DFT results

## MgZnGa2Al2O8 (Imm2), -0.5% biaxial strain in the (001) plane
GW (G0W0 from r2SCAN) results
calculated Eg (direct): 6.176 eV
median of the optical transition energies: 14.18 eV

## (010)-oriented Mg₂ZnO₃ surface (Cmmm), t_film = 12.7 Å
N12-SX results
calculated Eg (direct): 4.676 eV

## Pb₄HgS₅ (I4)
HSE06 results
calculated Eg (direct): 1.551 eV

## CdZn₄Se₄Te (R3m), under an applied pressure of 2 GPa
r2SCANh+SOC results
calculated Eg (direct): 0.517 eV

## AlSCl (P3m1), ε_[1-100] = +1%, uniaxial
revPBE0 results
calculated Eg (direct): 5.937 eV

## PCl2Br (P1), on the lattice of AsCl2Br
HSE06+D3(BJ) results
calculated Eg (direct): 3.750 eV

## Ba₃ZrSn₂O₉ (P-3m1)
r²SCAN results
calculated Eg (direct): 3.762 eV

## C2H6N4Se2 (P21/c), +1.5% biaxial strain in the (001) plane
PBEsol+D3(BJ) results
calculated Eg (direct): 1.276 eV

## wurtzite gallium phosphide (P6₃mc), +3.6% (10-10) biaxial strain, out-of-plane dimension fixed
SCAN0 results
calculated Eg (direct): 2.805 eV
experiment: GaP (P63mc): band gap 2.19 eV (nanostructure, film, 10 K, photoluminescence excitation)

## Sr₂LuBiO₆ (C2/m), under biaxial strain of +1.6% in the (010) plane
RS-DDH results
calculated Eg (direct): 4.156 eV

## Zn5SSe2Te2 (Cm), (010) surface, 8.2 Å film
HSE06 results
calculated Eg (direct): 2.813 eV

## Li₂GeMoN₄ (I-4), under biaxial strain of +2% in the (001) plane
PBEsol results
calculated Eg (direct): 1.604 eV

## CaGaNO (Pca2₁)
HSE12 results
calculated Eg (direct): 3.470 eV

## KAg3ZrSe2S2 (Cmm2), +2% biaxial strain in the (001) plane
r2SCAN0 results
calculated Eg (direct): 3.831 eV

## Tl₂FBr (R-3m)
SG4 results
calculated Eg (direct): 1.823 eV

## chalcopyrite copper indium telluride
r2SCAN+rVV10 results
calculated Eg (direct): 0.414 eV
experiment: band gap 0.95 eV (chalcopyrite, 298 K)

## GaAl₃As₃Sb (P3m1)
HSE06 results
calculated Eg (direct): 0.886 eV

## InSb (indium antimonide) (P4₂/mnm)
r2SCANh results
calculated Eg (direct): 0.495 eV
experiment: InSb (F-43m): band gap 0.17 eV (298 K, direct)

## Ba₄O₃F₂ (C2/m)
PBEsol results
calculated Eg (direct): 3.079 eV

## Sr₄BeCdP₂As₂ (Pm)
HSE06 results
calculated Eg (direct): 1.043 eV
hole effective mass mh* harmonically averaged over directions: 0.229 m_e

## NaLiPb2S3 (Cm)
rMS-RPBEl results
calculated Eg (direct): 1.471 eV

## Cd3Zn2Se2Te3 (Imm2)
HSE06 results
calculated Eg (direct): 1.449 eV

## InGa₄Sb₅ (R3m), +2.4% (0001) biaxial strain, out-of-plane dimension fixed
HSE06 results
calculated Eg (direct): 0.206 eV
ΔE vs. the undeformed cell: 13.27 meV atom⁻¹
average of the two in-plane principal stresses (tension taken as positive): 2.721 GPa

## Cu₂ZnSiS₂Se₂ (Fmm2)
r²SCAN results
calculated Eg (direct): 1.225 eV

## RaBaSe2 (R-3m)
HSE06 results
calculated Eg (direct): 3.096 eV

## RbSeO₂F (P2₁/m), under biaxial strain of +0.8% in the (001) plane
HSE03 results
calculated Eg (direct): 4.946 eV

## HfTi₂GeO₈ (Cmmm), at the lattice parameters of HfSn₂GeO₈
DD-RSH-CAM results
calculated Eg (direct): 4.094 eV

## Mg₃CdS₄ (P-4m2)
HSE06 results
calculated Eg (direct): 3.648 eV

## YAlPAs (Cc)
HSE06 results
calculated Eg (direct): 0.429 eV
hole effective mass mh* harmonically averaged over directions: 0.241 m_e

## RbO2Cl (Cmcm), +1% biaxial strain in the (001) plane
N12-SX results
calculated Eg (direct): 4.831 eV

## Cd₄HgZnS₆ (P3m1), at the lattice parameters of Cd₄HgZnSe₆
B3LYP results
calculated Eg (direct): 1.712 eV

## SnTi₂SSe₅ (P3m1)
MGGAC results
calculated Eg (direct): 0.372 eV